DFT results

compound, symmetry, system, functional, calculated E_g (direct) [eV], measured
tetragonal AlMg₂NaSe₄ (100), I-42m, film thickness 12.6 Å, r2SCAN meta-GGA, 2.211, -
chalcopyrite As₂CdSi, I-42d, "(100) biaxial strain, ε = +1%", r2SCAN+rVV10, 1.006, unstrained As2CdSi (I-42d): band gap = 1.6 eV
Cs2ScI5, P4/mmm, -, HSE06 hybrid DFT, 3.141, -
monoclinic C₇H₈Te, P2₁, -, optB86b-vdW, 2.542, -
MgZn5S4Se2, P3m1, -, GW (G₀W₀@HSE06), 3.271, -
Cs2SnHg2Te4, C2/m, "(010) surface, 9.4 Å film", HSE06 hybrid DFT, 1.348, -
wurtzite MgSe, P63mc, +1.2% biaxial strain in the (10-10) plane, GW (G₀W₀@r2SCAN), 4.444, "unstrained MgSe (zinc blende, F-43m): band gap = 4.05 eV (300 K)"
rhombohedral ordered In₀.₅Al₀.₅N, R3m, "(10-10) biaxial strain, ε = +1.5%", r2SCAN meta-GGA, 1.056, "In0.5Al0.5N (alloy, wurtzite, P63mc): optical gap = 2.56 eV (film, sputtered on sapphire, degenerate n-type 10^20-10^21 cm-3, Burstein-Moss shifted)"